First-principles data

Ga2GeSe [I-42d] (gap: HSE06, wavelength: 589, thickness: 500) was studied in r2SCAN+rVV10 with independent particles and HSE06's gap, where its spread of the onset of absorption between polarisations equals 0.01 eV, its absorption coefficient at 589 nm equals 7.81 per μm, its limiting solar efficiency of a film 500 nm thick equals 30.6 % and its electronic permittivity by independent particles equals 11.22.
Valence-band holes in calcium metatantalate [Pnma] was studied in r2SCAN + spin-orbit coupling (remark: The holes are so heavy that they may hop rather than move in bands, which the calculation assumes), where its Seebeck coefficient at 900 K (doping 1e+18 per cm³) equals 903 μV/K, its Seebeck coefficient at 900 K (doping 1e+19 per cm³) equals 705 μV/K, its Seebeck coefficient at 900 K (doping 1e+20 per cm³) equals 506 μV/K and its Seebeck coefficient at 900 K (doping 1e+21 per cm³) equals 310 μV/K.
Experiment gives Ca2MgSi2O7 (P-421m) a C33 of 151 GPa (295 K, piezoelectric resonance), a C44 of 30 GPa (295 K, piezoelectric resonance) and a C66 of 54 GPa (295 K, piezoelectric resonance). Within RPBE, dicalcium magnesium disilicate [P-421m] is found to have an elastic constant C33 of 128 GPa, an elastic constant C44 of 13.7 GPa and an elastic constant C66 of 57.0 GPa.
Within r2SCAN + spin-orbit coupling, PbZrS3 [Pnma] is found to have a undoped Seebeck coefficient (a, 900 K) of 92 μV/K and a undoped Seebeck coefficient (b, 900 K) of -362 μV/K.
Within r2SCAN, CdSbAsO6 [P-31c] is found to have a nearest neighbours (As–O) of 1.84 Å, a nearest neighbours (Sb–O) of 1.99 Å and a nearest neighbours (Cd–O) of 2.33 Å.
Zr2RhCu [P21/m] was studied in r2SCAN, where its width of hyperbolic range equals 0.00 eV and its mean interband ε2 from 800 to 2500 nm equals 44.
Within LDA, NbNi3Ge2 [P63/mmc] is found to have a density of states within about 0.4 eV of the Fermi level of 0.656 states/eV per atom.
Within HSE06, K3Na2GaBr6 [C2/m] is found to have a calculated least direct gap of 4.27 eV and a calculated band gap with spin-orbit coupling of 4.23 eV.
Hf3Pd2CuZn3 [P-62m] was studied in r2SCAN, where its field gradient Vzz (Zn) equals -2.78 ×10²¹ V/m², its field gradient's asymmetry (Zn) equals 0.45, its quadrupole coupling size (Zn) equals 8.21 MHz and its highest NQR line (Zn) equals 2.37 MHz.
Valence-band holes in Ca2PdF6 [Cmce] was studied in HSE06 + spin-orbit coupling (remark: The holes are so heavy that they may hop rather than move in bands, which the calculation assumes), where its highest power factor over relaxation time (600 K) equals 0.90 ×10¹⁰ W/(m K² s) and its highest power factor over relaxation time (900 K) equals 0.61 ×10¹⁰ W/(m K² s).
Within HSE06 + spin-orbit coupling, electrons in BaMgSnSb2 [Cmc21] is found to have a Seebeck coefficient at 900 K (doping 1e+18 per cm³) of -15 μV/K, a Seebeck coefficient at 900 K (doping 1e+19 per cm³) of -16 μV/K, a Seebeck coefficient at 900 K (doping 1e+20 per cm³) of -20 μV/K and a Seebeck coefficient at 900 K (doping 1e+21 per cm³) of -37 μV/K.
Within r2SCAN+rVV10 shifted to the HSE06 gap, CsGeNbS5 [P-1] is found to have a refractive index at long wavelengths of 2.66, an electronic permittivity of 7.09, a refractive index at 589 nm of 2.89, a birefringence at long wavelengths of 0.704, a birefringence at 589 nm of 0.690 and an onset of direct absorption at 1 per μm of 1.64 eV.
Within r2SCAN, NaBa3NbO6 [R-3c] is found to have a highest polar longitudinal frequency of 611 cm-1.
Within r2SCAN+rVV10, CaZn2As2(10-11) [P-3m1]/HfO2(10-1) [P21/c] is found to have a work of separation of 1.11 J/m², a shortest distance across of 1.97 Å and an interface dipole of 0.487 eV.
HfSe2 [P-3m1] (temperature: 600, bands: hse06, carriers: holes, doping: 19) was studied in AMSET without the carriers' screening of phonons (r2SCAN's bands fitted to HSE06's, with spin-orbit coupling), where its mobility of holes at 600 K by AMSET equals 20 cm²/(V s), its mobility of holes at 600 K by AMSET along the second-best axis equals 14 cm²/(V s), its share of polar phonons in the pure crystal's scattering of holes at 600 K equals 95 %, its rate at which polar phonons scatter holes in the pure crystal at 600 K equals 196.3 per ps, its mobility with 10¹⁹ holes per cm³ at 600 K by AMSET equals 18 cm²/(V s) and its conductivity with 10¹⁹ holes per cm³ at 600 K by AMSET equals 29 S/cm.
BaPb2O2Te [P21/m] was studied in r2SCAN+rVV10 shifted to the HSE06 gap, where its calculated onset above band gap equals 0.20 eV, its onset of direct absorption at 10 per μm equals 2.61 eV, its direct absorption at 589 nm equals 0.00 per μm and its efficiency of an ideal solar cell 0.5 μm thick by direct absorption equals 13.6 %.